Calculated properties

WMoCo2P4 (P-6m2) / r²SCAN / formation energy: -0.56 eV/atom
NaAgH2S2 (Pm) / GGA-PBEsol / formation energy: -0.39 eV/atom
VPd5P (P4/mmm) / r²SCAN / formation energy: -0.44 eV/atom
Rb3YAs2S8 (P2_1) / r²SCAN+rVV10 / formation energy: -1.10 eV/atom
K3TiV2O8 (C2/m) / r²SCAN+U / formation energy: -2.58 eV/atom
LuPdSn (P-62m) / r²SCAN / formation energy: -0.92 eV/atom
L21 Pd2HfIn / r²SCAN, corrected for spin-orbit coupling / formation energy: -0.73 eV/atom
monoclinic Sm2O3, geometry optimized with r2SCAN / RPA / formation energy: -3.70 eV/atom; vs measured: formation enthalpy = -1820 kJ/mol (powder, 298 K, solution calorimetry)